DFT results

La2HfN2S2 [I4/mmm], electrons | HSE06 + spin-orbit coupling | Seebeck coefficient at 600 K (doping 1e+18 per cm³): -552 μV/K | Seebeck coefficient at 600 K (doping 1e+19 per cm³): -357 μV/K | Seebeck coefficient at 600 K (doping 1e+20 per cm³): -174 μV/K | Seebeck coefficient at 600 K (doping 1e+21 per cm³): -57 μV/K
AlMgDy [P-62m, No. 189] | r²SCAN (remark: 4f levels left out) | computed band gap: 0.0 eV
MoN2 [P-6m2, No. 187], (0001) biaxial strain, ε = -2% | r²SCAN | energy relative to the unstrained cell: 16.95 meV/atom | mean in-plane stress, positive in tension: -14.32 GPa
tetragonal NbAs(101) deposited on hexagonal Ti2AlC(0001) | r2SCAN+rVV10 | work of separation: 4.11 J/m² | shortest distance across: 2.31 Å | contact potential: 0.541 eV
Bi2Ca2Ba [P-3m1, No. 164] | HSE06 + spin-orbit coupling | undoped Seebeck coefficient with scattering by density of states (900 K): -218 μV/K
Pd8B3C [P422] | SevenNet-l3i5 (machine-learned potential) | lowest optical phonon at the zone centre (negative if imaginary): -190.9 cm⁻¹
vaesite (NiS2) | B3LYP | volume: 17 Å³/atom; vs measured: volume 15.24 Å³/atom (135 K, diffraction)
PdMnHf4 [P4/mmm, No. 123] | r²SCAN | wavelength (dip in reflectance): 450 nm | reflectance (dip in reflectance): 48 %
B5AlN4P2 [R3, No. 146] | GGA-PBEsol | onset of strong absorption (10 per μm): 3.074 eV | reflectance at 589 nm: 24.91 % | refractive index at 589 nm: 2.993 | extinction coefficient at 589 nm: 0.000 | refractive index at 193 nm: 2.898 | extinction coefficient at 193 nm: 1.680
SrAs [Pbca, No. 61] | r2SCAN+rVV10 | energy of formation: -1.2 eV/atom
GaBa2Si [Amm2, No. 38] | r²SCAN | nearest neighbours (Ga–Si): 2.59 Å | nearest neighbours (Ba–Si): 3.45 Å | nearest neighbours (Ba–Ga): 3.46 Å
ScAgCaS3 [Cmcm, No. 63] | r²SCAN | energy above hull: 125 meV/atom | cohesive energy: 4.62 eV/atom | density: 3.92 g/cm³
SnGaCa2N [P2_1/m, No. 11] | r²SCAN | net moment: 0.0 μB/atom
HfP2S6 [Fdd2, No. 43], point defect Si_P, 1 in every 8 substituted | optB88-vdW (remark: doubtful: it includes the strain energy of another functional's geometry) | substitution energy: 0.1 eV
BaTiIrGa [F-43m] | DFT-LDA (remark: doubtful: it includes the strain energy of another functional's geometry) | energy of formation: 0.1 eV/atom
BNbO4 [I-4, No. 82], cell parameters taken from BVO4 | LDA+U | lowest optical phonon at the zone centre (negative if imaginary): 101.3 cm⁻¹
Fm-3m Ag(111) on P42/nmc Zn3P2(101), fit 3 | r2SCAN+rVV10 (remark: this method failed a lab check: work of separation) | work of separation: 1.18 J/m²
Mn2KCs2Cl7 [I4/mmm, No. 139] | r2SCAN+U+rVV10 | energy of formation: -2.0 eV/atom
2H-WS2 [P63/mmc], W 4f core level, reference: tungsten, in space group 229 | r²SCAN | binding energy from the valence band top: 32.27 eV | binding energy shift: 0.87 eV | initial state part of the shift: 0.61 eV | screening part of the shift: 0.27 eV
Zn2Pt2LaCa [P-3m1, No. 164] | r²SCAN | colour CIELAB (L*): 78 | colour CIELAB (a*): 3 | colour CIELAB (b*): 9 | colour CIELAB (C*): 10
GaBi2S4Cl [C2/m, No. 12] | r2SCAN + spin-orbit coupling | r2SCAN gap with the coupling: 1.57 eV
RbCOF3 [P21/c] | r2SCAN+rVV10 | density: 3.18 g/cm³ | energy above competing phases: -16 meV/atom | cohesive energy: 4.52 eV/atom
RuAl2 [Fddd], Ge on Al's site, in the growth that favours it most | r2SCAN with HSE06 band edges | formation energy with Fermi level in mid gap: 0.39 eV
C8H10N4NiO6S2 [P-1, No. 2] | r2SCAN+rVV10 | site moments (Ni): 1.62 μB